With r2SCAN+rVV10, we obtain for GaSiSe (space group R-3m) (at 300 K) a lattice thermal conductivity (a) of 36 W/(m K), a lattice thermal conductivity (b) of 36 W/(m K) and a lattice thermal conductivity (c) of 2.4 W/(m K).

With r2SCAN+rVV10, we obtain for ThCu<sub>2</sub>Ba<sub>2</sub>Se<sub>5</sub> (space group C2/m) (at 300 K) a lattice thermal conductivity (a) of 1.5 W/(m K), a lattice thermal conductivity (b) of 2.6 W/(m K) and a lattice thermal conductivity (c) of 1.5 W/(m K).

Calculations on AlGaZnTeSe<sub>3</sub> (space group P1) (at 300 K) with r2SCAN+rVV10 yield a lattice thermal conductivity (a) of 7.1 W/(m K), a lattice thermal conductivity (b) of 7.1 W/(m K) and a lattice thermal conductivity (c) of 9.0 W/(m K).

Calculations on ZrSiTe<sub>4</sub> (space group Cmc2<sub>1</sub>) (at 600 K) with r2SCAN+rVV10 yield a lattice thermal conductivity of 2.1 W/(m K), an isotopically pure lattice thermal conductivity of 2.1 W/(m K), a lattice thermal conductivity in 100 nm grains of 1.5 W/(m K), a lattice thermal diffusivity of 1.5 mm²/s, an isochoric heat capacity of 1.40 MJ/(m³ K) and a heat capacity weighted anharmonic linewidth percent of frequency of 2.8.

With DFT (r2SCAN), we obtain for Dy<sub>3</sub>WO<sub>9</sub>B (space group P6<sub>3</sub>) (at 600 K) a lattice thermal conductivity (a) of 1.5 W/(m K), a lattice thermal conductivity (b) of 1.5 W/(m K) and a lattice thermal conductivity (c) of 2.0 W/(m K).

Calculations on SnSe<sub>2</sub> (space group I-42d) (at 300 K) with r2SCAN+rVV10 yield a lattice thermal conductivity (a) of 1.1 W/(m K), a lattice thermal conductivity (b) of 1.1 W/(m K) and a lattice thermal conductivity (c) of 1.9 W/(m K). Experimentally, SnSe2 (P-3m1) has a thermal conductivity of 6.9 W/(m K) (single crystal, in the basal plane, 300 K, laser flash) and a thermal conductivity of 0.9 W/(m K) (single crystal, along c, 300 K, laser flash).

With DFT (r2SCAN), we obtain for AlScZnS<sub>4</sub> (space group Imma) (at 300 K) a lattice thermal conductivity of 7.7 W/(m K), an isotopically pure lattice thermal conductivity of 7.7 W/(m K), a lattice thermal conductivity in 100 nm grains of 3.8 W/(m K), a lattice thermal diffusivity of 4.0 mm²/s, an isochoric heat capacity of 1.90 MJ/(m³ K) and a heat capacity weighted anharmonic linewidth percent of frequency of 2.2.

Calculations on NiAs-type MnSe (at 300 K) with DFT (r2SCAN) yield a lattice thermal conductivity of 2.7 W/(m K), an isotopically pure lattice thermal conductivity of 2.8 W/(m K), a lattice thermal conductivity in 100 nm grains of 2.3 W/(m K), a lattice thermal diffusivity of 1.4 mm²/s, an isochoric heat capacity of 2.02 MJ/(m³ K) and a heat capacity weighted anharmonic linewidth percent of frequency of 3.6.

Calculations on BaSm2O4 (space group Pnma) (at 300 K) with DFT (r2SCAN) yield a lattice thermal conductivity of 3.9 W/(m K), an isotopically pure lattice thermal conductivity of 4.0 W/(m K), a lattice thermal conductivity in 100 nm grains of 2.9 W/(m K), a lattice thermal diffusivity of 1.8 mm²/s, an isochoric heat capacity of 2.16 MJ/(m³ K) and a heat capacity weighted anharmonic linewidth percent of frequency of 2.9.

Calculations on Rb2PoSe4 (space group C2/m) (at 300 K) with r2SCAN+rVV10 yield a lattice thermal conductivity (a) of 0.98 W/(m K), a lattice thermal conductivity (b) of 0.85 W/(m K) and a lattice thermal conductivity (c) of 1.3 W/(m K).

Calculations on MnCo<sub>3</sub>O<sub>8</sub> (space group R-3m) (at 300 K) with r2SCAN+U+rVV10 yield a lattice thermal conductivity of 120 W/(m K), an isotopically pure lattice thermal conductivity of 120 W/(m K), a lattice thermal conductivity in 100 nm grains of 50 W/(m K), a lattice thermal diffusivity of 43 mm²/s, an isochoric heat capacity of 2.79 MJ/(m³ K) and a heat capacity weighted anharmonic linewidth percent of frequency of 0.30.

Calculations on Al<sub>2</sub>Se<sub>3</sub> (space group Cc) (at 300 K) with DFT (r2SCAN) yield a lattice thermal conductivity (a) of 5.0 W/(m K), a lattice thermal conductivity (b) of 4.2 W/(m K) and a lattice thermal conductivity (c) of 6.9 W/(m K).